Zr2Nb4C3Sb3 (C2/c) was studied in r2SCAN, where its states at the Fermi level per eV per atom of its element (Zr 4d) equals 0.35, its states at the Fermi level per eV per atom of its element (Nb 4d) equals 0.53, its states at the Fermi level per eV per atom of its element (C 2p) equals 0.089, its states at the Fermi level per eV per atom of its element (Sb 5s) equals 0.018 and its states at the Fermi level per eV per atom of its element (Sb 5p) equals 0.25.
Neutral Se on the S site (site 4 of 5) in a sheet of Sn4GeS5Se5 (30-atom cell) was studied in r2SCAN (remark: doubtful), where its electron affinity equals 5.58 eV.
La2Rh2Zn15 (R-3m) was studied in r2SCAN, where its states at the Fermi level equals 0.35 per eV per atom.
Within r2SCAN, Li2TiOsO6 (R3) is found to have a volume of 9.8 Å³ per atom.
Y3FeO6 (Cmc21) was studied in r2SCAN+U and HSE06, where its elastic constant (C11) equals 262 GPa, its elastic constant (C12) equals 80.8 GPa, its elastic constant (C13) equals 90.6 GPa, its elastic constant (C22) equals 246 GPa, its elastic constant (C23) equals 89.1 GPa and its elastic constant (C33) equals 316 GPa.
Within rVV10, C16 Zr2Ni is found to have an elastic constant C33 of 160 GPa, an elastic constant C44 of 24.1 GPa and an elastic constant C66 of 9.7 GPa. When it is measured, the C33 is 147 GPa (CuAl2 (C16) type), the C44 is 23.99 GPa (single crystal, 293 K) and the C66 is 9.66 GPa (single crystal, 293 K).
GdPd (Cmcm) (on the r2SCAN structure) was studied in RPA, where its formation energy equals -0.88 eV per atom. Experimentally, GdPd (Cmcm) has a formation enthalpy of -0.8561 eV/atom (powder, direct synthesis calorimetry).
La3HgO2 (Immm) was studied in r2SCAN, where its density equals 7.66 g/cm³, its energy above competing phases equals 10 meV/atom and its states at Fermi level equals 0.57 per eV per atom.
Ba5GaI5 (C2/m) was studied in HSE06, where its calculated band gap equals 0.00 eV.
Within r2SCAN, Na4Si2S5 (P-1) is found to have an electron mass (at 28° from the normal to the ac plane) of 0.51 m_e, an electron mass (at 20° from [1−1−1]) of 0.81 m_e and an electron mass (at 24° from a) of 1.4 m_e.
Amm2 KNbO3(010) on I-42d CuInS2(110) was studied in r2SCAN+rVV10 with HSE06 band edges, where its valence offset (film less substrate) equals -2.65 eV and its conduction offset (film less substrate) equals -0.549 eV.
Within r2SCAN, SrAg7Al5 (Imm2) is found to have a volume of 18.1 Å³ per atom.